Calculated properties

Within HSE, Ba2Sr3Pd [Immm] (-0.8% biaxial strain in the (001) plane) is found to have a volume of 51.4 Å³/atom.

Pd3Bi2 [Ibam, orthorhombic] was studied in r²SCAN, where its states at the Fermi level equals 0.35 per eV per atom.

Within HSE, La2GaN3 [C2/c, monoclinic] is found to have a computed least direct gap of 2.78 eV and a computed band gap with spin-orbit coupling of 2.62 eV.

Within r2SCAN+rVV10 shifted to the HSE06 gap, Ca2PbGeCl8 [P2/m, monoclinic] is found to have an onset of direct absorption at 1 per μm of 4.47 eV, a computed onset above band gap of 0.33 eV, an onset of direct absorption at 10 per μm of 4.81 eV, a direct absorption at 589 nm of 0.00 per μm and an efficiency of an ideal solar cell 0.5 μm thick by direct absorption of 0.0 %.

A neutral barium monovacancy (V_Ba) (site 2 of 2) in Ba3Ti2PbO9 [P-3m1, trigonal] (supercell size: 30 atoms) was studied in r²SCAN, where its largest spin moment on one atom equals 0.187 μB.

Conduction electrons in Au2P3 [C2/m, monoclinic] was studied in HSE06 + spin-orbit coupling, where its Seebeck coefficient at 900 K (doping 1e+18 per cm³) equals -15 μV/K, its Seebeck coefficient at 900 K (doping 1e+19 per cm³) equals -31 μV/K and its Seebeck coefficient at 900 K (doping 1e+20 per cm³) equals -74 μV/K.

SrPt3Zn2 [P6/mmm, hexagonal] was studied in r²SCAN, where its field gradient Vzz (Sr) equals 2.31 ×10²¹ V/m², its field gradient's asymmetry (Sr) equals 0.00, its quadrupole coupling size (Sr) equals 17.0 MHz, its highest NQR line (Sr) equals 2.83 MHz, its field gradient Vzz (Zn) equals -7.78 ×10²¹ V/m² and its field gradient's asymmetry (Zn) equals 0.00.

Within r²SCAN, Tl2Pt(CN)4 [P21/c, monoclinic] is found to have a volume of 19.6 Å³/atom. When it is measured, the volume is 19.66 Å³/atom (diffraction).

Rb3Cu2PdF9 [P-3m1, trigonal] was studied in r²SCAN, where its spin polarisation at Fermi level equals -100 %.

Fr8ZrSnTe8 [Amm2, orthorhombic] was studied in EV93, where its computed smallest direct gap equals 1.842 eV.

Within r2SCAN + spin-orbit coupling, holes in Zr2RuPdSb2 [I-42d] (remark: The undoped crystal's own electrons and holes change the coefficient by 10 μV/K or more up to 10¹⁹ per cm³ at 900 K, and the second set's often at heavier doping and lower temperature too. Those values hang on the gap, and on giving electrons and holes the same relaxation time. HSE06 gives these bands a gap of 1.14 eV) is found to have a Seebeck coefficient at 300 K (doping 1e+18 per cm³) of 561 μV/K, a Seebeck coefficient at 300 K (doping 1e+19 per cm³) of 366 μV/K, a Seebeck coefficient at 300 K (doping 1e+20 per cm³) of 199 μV/K and a Seebeck coefficient at 300 K (doping 1e+21 per cm³) of 110 μV/K.

Sc2IrSn [P4/mmm, tetragonal] was studied in GGA-PBEsol, where its energy of formation equals -0.81 eV/atom.

Within HSE, CsNi(SeO4)2 [R-3, rhombohedral] is found to have a sizes of the largest moments within atomic spheres (Ni) of 0.95 μB.

Within r2SCAN+rVV10, Hf2VTe6 [C2/m, monoclinic] is found to have a volume of 29.9 Å³/atom.

Within r²SCAN, Nd2AuP3 [Pnma, orthorhombic] is found to have a permittivity at 633 nm (ε1) of 12 and a permittivity at 633 nm (ε2) of 15.

Within r²SCAN, amorphous Ti54Ni46 (remark: a learned potential made the glass; some cells are partly ordered; this method failed its lab check) is found to have a total thermal conductivity (600 K) of 8.22 W/(m K).